First-principles data

Ta2P (space group Pnnm, #58) by DFT (r2SCAN) -> solar-weighted absorptance of a planar surface 41 %, −ε1/ε2 at 633 nm 0.03, reflectance at 633 nm 56 %, T_vis (daylight, 10 nm thick film) 22 %, polarization contrast in reflectance at 633 nm 5 points, middle principal plasma frequency normalised by the highest 0.78
bcc W, -1% biaxial strain in the (111) plane by DFT (LDA) -> volume 15 Å^3/atom [measured: unstrained W (Im-3m): volume = 15.85 Å³/atom (298 K, diffraction)]
UNiGa5 (space group P4/mmm, #123) by DFT (r2SCAN) -> ρ 8.86 g/cm3, signed distance to the hull of all other phases (positive above) -17 meV/atom, atomisation energy per atom 3.88 eV atom⁻¹, density of states at the Fermi energy 0.48 per eV per atom
Sb6SSe2Te6 (space group Cm, #8), isolated sheet, 2 layers by SevenNet-l3i5+D3(BJ) (machine-learned potential) -> cleaving energy 0.5 J/m2
HfZrNi2 (space group Amm2) by DFT-PBEsol -> magnetization M 0.0 μ_B/atom
hexagonal close-packed Y, -1.5% biaxial strain in the (11-20) plane by MACE-MPA-0 (machine-learned potential) -> volume 32 Å^3/atom [measured: unstrained Y (P63/mmc): volume = 33.01 Å³/atom (diffraction)]
TaFe2 (space group P63/mmc), Sn substituting for Ta, 1 in 12 by DFT (r2SCAN) -> DOS within ~0.4 eV of EF 0.835 states/eV per atom, spin polarisation in the vicinity of the Fermi level 18.07 %, largest on-site spin moment 2.456 μB
LiI (space group Fm-3m, #225) by DFT-PBEsol -> bulk elastic modulus 23 GPa [measured: bulk modulus = 19.16 GPa (NaCl structure, 298 K, from single-crystal elastic constants)]
Ti3CuC2 (space group P63/mmc, #194) by DFT (r2SCAN) -> formation energy from the elements -0.7 eV atom⁻¹
CrB-type NiB, -3.6% biaxial strain in the (100) plane by DFT-PBEsol -> electrical resistivity at 300 K 9 μΩ-cm [measured: unstrained NiB (Cmcm): resistivity = 50 μΩ cm (295 K)]
CsAu (space group Fm-3m, #225) by DFT-PBE -> ρ 5.34 g/cm3, atomisation energy per atom 2.19 eV atom⁻¹ [measured: CsAu (CsCl type, Pm-3m): density = 7.065 g/cm³]
RhO(OH) (space group R3m, #160) by DFT (r2SCAN) -> formation energy from the elements -1.0 eV atom⁻¹